DFT results

2H-LiTaS2; DFT-r2SCAN; cell volume per atom 15.7 Å³ per atom
TaCo4Cu [F-43m], (001) plane strained biaxially by +4.5%; DFT-PBEsol; cell volume per atom 12.0 Å³ per atom
IrTe2 [P-3m1]; r²SCAN+rVV10; cell volume per atom 24.4 Å³ per atom [experiment: IrTe2 (C2): volume = 23.77 Å³/atom (100 K, diffraction)]
NaCeP2S6 [P-1]; DFT-r2SCAN; cell volume per atom 23.9 Å³ per atom
ε-Au3In, (001) plane strained biaxially by +1.5%; MACE-MPA-0 (machine-learned potential); cell volume per atom 19.2 Å³ per atom [experiment: unstrained Au3In (Pmmn): volume = 17.98 Å³/atom (diffraction)]
Cr3NiRh4 [I4/mmm]; DFT-r2SCAN; cell volume per atom 13.2 Å³ per atom
TaPt2Al [P4/mmm]; DFT-HSE06; cell volume per atom 15.2 Å³ per atom
Pt4Cu3Al [I4/mmm]; DFT-PBEsol; cell volume per atom 13.5 Å³ per atom